Formula	Symmetry	System	Functional	Remark	Result	experiment
NaNbO3	No. 221	external pressure of 8 GPa	r2SCAN	-	volume 12 Å^3/atom	NaNbO3 (Pm-3m) at ambient pressure: volume = 12.24 Å³/atom (diffraction)
cubic NbC	-	+0.75% axial strain in the [111] direction	HSE06	without LO-TO splitting	top zone-centre optical mode 540 cm^-1	unstrained NbC (Fm-3m): zone-centre TO phonon = 17 THz (zone-centre optical mode, TO and LO not distinguished)
BaYF5	C2/c	at 300 K	r2SCAN	-	median phonon mean free path for heat conduction 12 nm; thermal-conductivity-weighted median phonon group velocity 2.4 km s⁻¹; median lifetime of heat-carrying phonons 4.2 ps	-
BiGeF7	No. 4	-	r2SCAN	-	highest polar LO phonon frequency 675 cm^-1	-
Hg2Sn2STe3	Pmmm	on the lattice of Pb2Sn2STe3	rSCAN	-	density of states within about 0.2 eV of the Fermi energy 0.376 states/eV per atom	-
olivine-type Mg2SnS4	-	Sn-on-S antisite, 8d site (0.17, 0.5, 0.24), growth conditions most favorable to the defect	r2SCAN with HSE06 band edges	-	defect formation energy ΔHD,q (q = +4, EF = EV) -1.37 eV; defect formation energy ΔHD,q (q = +3, EF = EV) -1.38 eV; defect formation energy ΔHD,q (q = +2, EF = EV) -0.62 eV; defect formation energy ΔHD,q (q = 0, EF = EV) 3.52 eV	-
Ba2MgBiSb	No. 36	Bi vacancy	HSE06	-	(+2/+1) level relative to the valence band maximum 0.27 eV; (+2/+1) level's depth below the conduction band minimum 0.93 eV; (+1/0) level relative to the valence band maximum 0.98 eV; (+1/0) level's depth below the conduction band minimum 0.21 eV	-
film of crystalline NiRh on a-HfO2, with 7 O/nm² at the interface	-	-	r2SCAN	a learned potential made the glass; this method failed its lab check	effective work function (EWF) 5.772 eV	-
ThRhGa	No. 189	-	PBEsol+SOC	-	superconducting energy gap 0.026 meV; London penetration length 73 nm; ξ 2100 nm; electronic heat capacity coefficient renormalised by electron-phonon coupling 5.6 mJ/(K² mol of formula units); Fermi-level density of states g(EF) summed over spin 0.57 per eV per atom; plasma frequency 3.2 eV	-
YPaSe4	C2/m	at 600 K	r2SCAN+rVV10	-	third-order anharmonic force in classically sampled thermal configurations as a percent of the harmonic force 27; 100 × τ_4ph⁻¹/τ_total⁻¹ for heat-carrying modes 17; tunnelling contribution as a percentage of thermal conductivity 3	-
Fe3Pt2	I4/mmm	-	r2SCAN	-	λ_dip (reflectance) 690 nm; dip reflectivity R_dip 56 %	-
IO2	No. 14	-	r2SCAN+rVV10 and r2SCAN	-	electron Fröhlich coupling constant 2.65; electron polaron binding energy 117 meV; effective mass of the electron polaron 1.9 mₑ; hole Fröhlich coupling constant 2.48; binding energy E_pol of a hole polaron 109 meV; hole-polaron mass m_pol 1.6 mₑ	-
Ca3Pt3Cu	Cmcm	-	r2SCAN	-	formation energy per atom -0.9 eV per atom	-
PtAuIn2	No. 164	-	r2SCAN	-	distance between the nearest platinum and gold atoms 2.74 Å; distance between the nearest platinum and indium atoms 2.76 Å	-
Gd2Si2O7	No. 14	T/K = 600	r2SCAN	-	phonon thermal conductivity 2.3 W m⁻¹ K⁻¹; isotopically pure lattice thermal conductivity 2.3 W m⁻¹ K⁻¹; lattice thermal conductivity at a crystallite size of 100 nm 2.0 W m⁻¹ K⁻¹; lattice thermal diffusivity (D_lat) 0.84 mm²/s; constant-volume heat capacity 2.76 MJ/(m³ K); heat-capacity-weighted anharmonic phonon linewidth as a percentage of frequency 5.1	-
TlCaMnBr6	No. 147	-	r2SCAN+U+rVV10	-	average Bader volume per Tl atom 26.6 Å3; average Bader volume per Ca atom 13.8 Å3; average Bader volume per Mn atom 12.3 Å3; average Bader volume per Br atom 38.1 Å3	-